First-principles data

| Crystal | Symmetry | System | Method | Remark | Result | measured |
|---|---|---|---|---|---|---|
| rhombohedral BiAlO3 | - | - | GGA-PBE | without LO-TO splitting | maximum zone-center phonon frequency (no LO-TO splitting) 696 cm-1 | - |
| Ba2CoNbO6 | Fm-3m | - | GGA-PBEsol | - | PBEsol (∂P/∂T)_V at 300 K 4.74 MPa/K | - |
| NiTiO3 | P1 | - | r2SCAN+U | - | magnetic moment per atom 0.00 μB per atom | NiTiO3 (R-3): saturation moment per atom 0.446 μB (in a saturating field, 1.5 K, pulsed-field magnetisation) |
| SrCaH4 | P21/m | - | r²SCAN | - | crystallographic density D_x 2.74 g/cm^3; energy relative to competing phases 12 meV/atom; cohesive energy per atom 2.86 eV per atom | - |
| LaAgSi | I41md | (103) surface | r2SCAN+rVV10 | - | γ_surf 1.29 J/m2 | - |
| Ti2VCo | F-43m | - | r²SCAN | - | crystallographic density D_x 5.99 g/cm^3; cohesive energy per atom 4.67 eV per atom; total DOS at the Fermi energy 1.22 per eV per atom | - |
| hcp Hf | - | - | r²SCAN | - | room-temperature resistivity 27.4 μΩ·cm | resistivity 33.7 μΩ cm (298 K) |
| HoSb | Fm-3m | - | r2SCAN+rVV10 | - | crystallographic density D_x 8.24 g/cm^3; energy relative to competing phases -298 meV/atom; total DOS at the Fermi energy 0.11 per eV per atom | - |
| NaPtB | Cmce | - | r²SCAN | - | volume per atom 18.1 Å^3/atom | - |
| Cs3Rb4Na2As3 | P-3m1 | - | r2SCAN+rVV10 | - | crystallographic density D_x 4.03 g/cm^3; energy relative to competing phases 40 meV/atom; cohesive energy per atom 1.86 eV per atom | - |
| Ta2CuAl5 | P4/mmm | - | r2SCAN+D3(BJ) | - | volume per atom 15.2 Å^3/atom | - |
| rutile GeO2 | P42/mnm | (001) in-plane biaxial strain of +1.5% | HSE03 | - | calculated E_g^dir 3.160 eV | unstrained GeO2 (rutile, P42/mnm): band gap 4.68 eV |
| GaInSb2 | C222 | - | GGA-PBEsol | - | ΔE_f 0.00 eV per atom | - |
| Li2PtGa | F-43m | - | r²SCAN | - | volume per atom 13.6 Å^3/atom | volume 13.97 Å³/atom (diffraction) |
| TlCuZrTe3 | P21/m | - | r²SCAN | - | magnetic moment per atom 0.00 μB per atom | - |
| LiGeBr3 | Pnma | - | r2SCAN+rVV10 | - | crystallographic density D_x 4.19 g/cm^3; energy relative to competing phases 3 meV/atom; cohesive energy per atom 3.05 eV per atom | - |
| SrTeS3 | P212121 | temperature: 300 | r²SCAN | - | maximum directional lattice thermal conductivity at 300 K from the Boltzmann transport equation with r2SCAN 0.53 W m-1 K-1; lowest directional κ_L at 300 K (r2SCAN, phonon BTE) 0.46 W m-1 K-1; ratio of κ_L in the most conductive direction to that in the least conductive at 300 K (Boltzmann transport, r²SCAN) 1.16; κ_L (avg., isotopically pure, 300 K, r2SCAN-BTE) 0.51 W m-1 K-1; mean relative phonon linewidth at 300 K (r2SCAN) 5.4 %; off-diagonal share of κ_lat at 300 K with the r2SCAN meta-GGA 33 % | - |
| GeTe | Pnma | - | r2SCAN+D4 | - | magnetic moment per atom 0.00 μB per atom | - |
| HfTaCN | P4/mmm | - | r²SCAN | - | flat-surface absorptance averaged over the solar spectrum 23 %; quasi-static Q_LSPR (−ε_1/ε_2) at 800 nm 2.11; 800 nm reflectivity 85 %; luminous transmittance in daylight (10 nm film) 57 %; difference in %R between polarizations (λ = 800 nm) 5 points; ratio of the two largest principal plasma energies (smaller/larger) 1 | - |
| Heusler YPd2Sn | - | - | PET-OMAD-S (machine-learned potential) | - | bulk modulus K 115 GPa | - |
| CsKSi2 | C2/c | - | HSE | - | calculated bandgap energy 1.80 eV | - |
| Lu3Ru2Ge3 | Cmcm | - | r²SCAN | - | magnetic moment per atom 0.00 μB per atom | - |
| 3R-MoSe2 | - | ultrathin sheet, number of layers: 3 | rev-vdW-DF2 | - | energy of cleavage 0.39 J/m2 | - |
| MgB12C2 | Imma | - | r²SCAN | - | electronic dielectric constant 7.40; lowest zone-center optical phonon frequency 146 cm-1; highest phonon frequency at Γ with the non-analytical term correction 1241 cm-1 | - |